Laboratory data

Experiments find that Th7Ni3 (Th7Fe3 type, P63mc, Z = 2, X-ray diffraction) has a volume of the unit cell of 524.5 Å³.
Experiment gives AgCl (Fm-3m, 8 atoms per cell) a volume of the unit cell of 171 Å³.
Experiment gives Mn3Si (Fm-3m, Z = 4, diffraction) a volume of the unit cell of 187.3 Å³.
Experiments find that ZnO (wurtzite, P63mc, 4 atoms per cell, varistor ceramic main phase, small amount of Co dissolved) has a volume of the unit cell of 47.18 Å³.
Experiment gives Li14P2(N2O)3 (P-3, Z = 1, powder X-ray diffraction) a volume of the unit cell of 226.5 Å³.
Experiment gives C8O4S2 (Pca21, 56 atoms per cell, crystal structure determination) a volume of the unit cell of 821.5 Å³.
Experiments find that K2Pb2O3 (I213, 28 atoms per cell, diffraction) has a volume of the unit cell of 596.7 Å³.
Experiments find that ScPO4 (I41/amd, 24 atoms per cell, diffraction) has a volume of the unit cell of 250.3 Å³.
Experiment gives YbIn (Pm-3m, 2 atoms per cell) a volume of the unit cell of 55.2 Å³.
Experiments find that HgBa2Ca2Cu3O8 (tetragonal, P4/mmm, 16 atoms per cell, unspecified oxygen excess) has a volume of the unit cell of 234.8 Å³.
Experiment gives Cs2UPd3Se6 (Fmmm, Z = 8, 100 K, diffraction) a volume of the unit cell of 2749 Å³.
Experiments find that CdGeAs2 (I-42d, Z = 4) has a volume of the unit cell of 396.4 Å³.
Experiment gives NpSb (Fm-3m, Z = 4, diffraction) a volume of the unit cell of 244.6 Å³.
Experiments find that BaS (NaCl type, Fm-3m, Z = 4, 294 K) has a volume of the unit cell of 260.6 Å³.
Experiment gives Be (hexagonal close packing, P63/mmc, 2 atoms per cell) a volume of the unit cell of 16.07 Å³.
Experiments find that Be (hex, P63/mmc, 2 atoms per cell) has a volume of the unit cell of 16.22 Å³.
Experiment gives Al (face-centered cubic, Fm-3m, 4 atoms per cell) a volume of the unit cell of 66.41 Å³.
Experiment gives HoHg (Pm-3m, 2 atoms per cell, diffraction) a volume of the unit cell of 49.03 Å³.
Experiment gives HfRh (CsCl type, Pm-3m, 2 atoms per cell, X-ray diffraction) a volume of the unit cell of 33.6 Å³.
Experiment gives CaMg(CO3)2 (dolomite, R-3, hexagonal axes, Z = 3) a volume of the unit cell of 319.3 Å³.
Experiment gives GdAl3 (Mg3Cd type, P63/mmc, Z = 2) a volume of the unit cell of 158.8 Å³.
Experiment gives Nd3InN (cubic, Pm-3m, 5 atoms per cell) a volume of the unit cell of 121.2 Å³.
Experiment gives Mn(OH)2 (pyrochroite, P-3m1, Z = 1) a volume of the unit cell of 45.31 Å³.
Experiments find that Na3PS4 (cubic, I-43m, Z = 2) has a volume of the unit cell of 342.5 Å³.